Calculations on tetragonal Zn₂SnS₄ in I4̄2m, No. 121 (at 300 K) with r2SCAN yield a median mean free path of heat-carrying phonons of 150 nm, a median speed of heat-carrying phonons of 2.4 km/s and a median lifetime of heat-carrying phonons of 58 ps.

With r2SCAN+U, we obtain for monoclinic MnSn(PO₄)₂ in P2₁/m, No. 11 (at 300 K) a frequency ω at which the normalized cumulative κL of 100 nm grains reaches 50% of 70 cm⁻¹ and a frequency ω at which the normalized cumulative κL of 100 nm grains reaches 90% of 169 cm⁻¹.

With r2SCAN+rVV10, we obtain for cubic HfOS (hafnium oxysulfide) in P2₁3, No. 198 a volume per atom of 15.1 A^3/atom.

With LDA, we obtain for tetragonal ScAu₂Sn in P4/mmm, No. 123 a volume per atom of 18.4 A^3/atom.

Calculations on the V_As defect in monoclinic RuAsSe in P2₁, No. 4 (site 2a at 0.35 0.63 0.38, in the growth that favours it most) with r2SCAN with HSE06 band edges yield a formation energy for EF in the middle of the band gap of 2.56 eV.

With PBEsol, we obtain for rock-salt zinc sulphide a density of states N(E) averaged over approximately EF ± 0.2 eV of 0.238 states/eV per atom, a Fermi-surface average of vF of 3.661 10⁵ m/s, a GH of 51.67 GPa, an aggregate Young's modulus Y (VRH) of 132.5 GPa, an elastic tensor component C11 of 165.3 GPa and an elastic tensor component C12 of 69.38 GPa. Experiment gives ZnS (phase not stated) a Young's modulus of 75 GPa (single crystal). Experiment gives ZnS (sphalerite, F-43m) a shear modulus of 32.3 GPa (isotropic polycrystalline average).

With r2SCAN, we obtain for monoclinic Sc₂VC₂ in C2/c, No. 15 an imaginary dielectric function ε2 (interband only) at 3 eV of 12 and an imaginary dielectric function ε2 (interband only) at 5 eV of 10.

With HSE06 + spin-orbit coupling, we obtain for electrons in K2Sn(OH)6 in R-3 an absolute Seebeck coefficient S(T = 900 K) at doping level N = 1e+18 cm⁻³ of -528 μV K⁻¹, an absolute Seebeck coefficient S(T = 900 K) at doping level N = 1e+19 cm⁻³ of -332 μV K⁻¹ and an absolute Seebeck coefficient S(T = 900 K) at doping level N = 1e+20 cm⁻³ of -151 μV K⁻¹.

Calculations on the V_I[0] defect (next to 2 I and 1 Sr) in triclinic SrI₄ in P1̄, No. 2 (30-atom cell, Sr-rich) with HSE06 (remark: doubtful: it includes the strain energy of another functional's geometry) yield a ΔEf of -0.24 eV.

With PBEsol, with the gap widened to HSE06's, we obtain for HgBeTe2 in I-42d an optical dielectric constant ε∞ with the gap opened to match HSE06 of 9.0 and a static dielectric constant ε0 with a scissor correction to the HSE06 gap of 14.1.

Calculations on cubic ZnBe₃Te₄ in P4̄3m, No. 215 (at 300 K) with r2SCAN yield a frequency ω at which the normalized cumulative κL of 100 nm grains reaches 50% of 78 cm⁻¹ and a frequency ω at which the normalized cumulative κL of 100 nm grains reaches 90% of 129 cm⁻¹.

Calculations on a sheet of GaB₃N₂P₂ (+2% uniaxial strain in its plane, at right angles to a shortest lattice vector) with GW (G₀W₀@r2SCAN) yield a theoretical band gap of 3.27 eV.

Calculations on SrRu3O9 in P-3m1 with r2SCAN yield an E_form of -1.36 eV atom⁻¹.

With HSE06, we obtain for AgBi3S5 in C2/m a theoretical band gap of 1.11 eV. Experiment gives it a band gap of 0.6 eV (polycrystal, 295 K, diffuse reflectance absorption edge).

With r2SCAN+SOC, we obtain for a (100)-oriented orthorhombic La₄RuIr surface in Cmmm, No. 65 (18.8 Å film) (remark: doubtful: it includes the strain energy of another functional's geometry) a surface energy per unit area of 0.72 J m-2.

Calculations on CuAu2F8 in P21/c with r2SCAN yield a μ_0M_s of 0.077 T.

With r2SCAN with HSE06 band edges, we obtain for the V_Te defect in bodieite (Bi₂(SO₄)(TeO₃)₂) (remark: further charges may be stable) a no. of unpaired e⁻ (charge +2) of 2, a no. of unpaired e⁻ (charge +1) of 1, a no. of unpaired e⁻ (charge 0) of 2 and a no. of unpaired e⁻ (charge -4) of 0.00.

Calculations on tetragonal HfNiGe₂ in P4/nmm, No. 129 with r2SCAN yield a density of states at the Fermi level with spin-orbit coupling of 0.52 per eV per atom.

With r2SCAN, we obtain for gittinsite (CaZrSi₂O₇) (at 600 K) a third-order force as a percentage of the second-order force for classical thermal displacements of 19, a percentage share of four-phonon interactions in the scattering of heat-conducting phonons of 30 and a percentage contribution of tunneling to thermal conductivity of 36.

Calculations on Cs3IO5 in Cmcm with r2SCAN shifted to the HSE06 gap yield a refractive index along the a axis at 589 nm of 1.77, a refractive index nb at 589 nm of 1.73 and a RI at 589 nm (along c) of 1.76.

Calculations on monoclinic Ba₃SrPd₂ in C2/m, No. 12 with r2SCAN+rVV10 yield a volume per atom of 43.0 A^3/atom.

Calculations on cubic NbCo₄Al in F4̄3m, No. 216 (-1.5% uniaxial strain along [001]) with MACE-MPA-0 (machine-learned potential) yield a lowest q = 0 optical phonon frequency ν_opt (minus sign if imaginary) of 19.53 cm⁻¹.

Calculations on amorphous In79Hf21 oxide with r2SCAN+rVV10 (remark: a learned potential made the glass) yield a dens. of 7.414 g/cm^3, an E of 113 GPa, a ⟨CN_cation⟩ of 5.78, an average bond length d_avg of 2.146 Å and a formation energy per atom of -2.23 eV atom⁻¹.

With HSE06, we obtain for the V_Sr[0] defect (site 2 of 3) in monoclinic Sr₄Bi₂O in P2₁/m, No. 11 (28-atom cell, from the pure elements) a ΔEf of 3.42 eV.

With vdW-DF3-opt1, we obtain for rhombohedral La₂PbI₂ in R3̄m, No. 166 (-0.5% biaxial strain in the (001) plane) a volume per atom of 39.2 A^3/atom.

With SG4, we obtain for Li5HF4 in R-3m a static dielectric constant κ of 9.6.

With r2SCAN + spin-orbit coupling, we obtain for holes in orthorhombic WO₃ (tungsten(VI) oxide) in Pbcm, No. 57 an absolute Seebeck coefficient S(T = 600 K) at doping level N = 1e+18 cm⁻³ of 783 μV K⁻¹, an absolute Seebeck coefficient S(T = 600 K) at doping level N = 1e+19 cm⁻³ of 585 μV K⁻¹, an absolute Seebeck coefficient S(T = 600 K) at doping level N = 1e+20 cm⁻³ of 387 μV K⁻¹ and an absolute Seebeck coefficient S(T = 600 K) at doping level N = 1e+21 cm⁻³ of 193 μV K⁻¹.

Calculations on the V_Se[0] defect (4-fold site) in monoclinic Tl₂Cu₂HfSe₄ in C2/m, No. 12 (27-atom cell) with r2SCAN yield a mean outward displacement of first-shell atoms from the defect site of -0.294 Å and a maximum host-atom displacement of 0.952 Å.

With r2SCAN, we obtain for monoclinic La₂Pd₂Zn₃ in C2/m, No. 12 a La-site Vzz of -7.64 ×10²¹ V/m², an asymmetry parameter of the electric field gradient at La of 0.76, a La quadrupolar coupling magnitude of 38.1 MHz, a highest ν_NQR(La) of 7.66 MHz, a Pd-site Vzz of 14.1 ×10²¹ V/m² and an asymmetry parameter of the electric field gradient at Pd of 0.43.

Calculations on Ti6Ga2C in P4/mmm with r2SCAN yield an imaginary dielectric function ε2 (interband only) at 0.5 eV of 44, an imaginary dielectric function ε2 (interband only) at 0.75 eV of 35, an imaginary dielectric function ε2 (interband only) at 1 eV of 29, an imaginary dielectric function ε2 (interband only) at 1.25 eV of 26, an imaginary dielectric function ε2 (interband only) at 1.5 eV of 21 and an imaginary dielectric function ε2 (interband only) at 2 eV of 21.

With r2SCAN, we obtain for Mg14NiVO16 in P4/mmm an avg. spin mag. moment per Ni (own + induced) of 1.93 μ_B and an avg. spin mag. moment per V (own + induced) of 2.96 μ_B.

With r2SCAN with HSE06 band edges, we obtain for the Ga_Ge defect in orthorhombic Ga₂GeO₅ in Cmcm, No. 63 an E(2+/+) - E_VBM of 0.81 eV, an E_CBM - E(2+/+) of 3.74 eV, an E(0/−) - E_VBM of 1.37 eV and an E_CBM - E(0/−) of 3.18 eV.